- CaNiCoC₂ (space group I4̄m2, tetragonal): MS-PBEl formation energy 0.13 eV per atom
- Sr₂MnPd₃As₄ (space group P4̄m2, tetragonal): DFT (r2SCAN) resistivity times mean free path along worst axis 161 ×10⁻¹⁶ Ω m²
- VAu₂ (space group C2/m, monoclinic): DFT (r2SCAN) formation energy -0.01 eV per atom
- Ag₂CO₃ (space group P2₁/m, monoclinic), -1.5% biaxial strain in the (010) plane: DFT (PBEsol) volume 12.1 Å³ per atom; vs experimental value: unstrained Ag2CO3 (P21/m): volume = 12.57 Å³/atom (diffraction)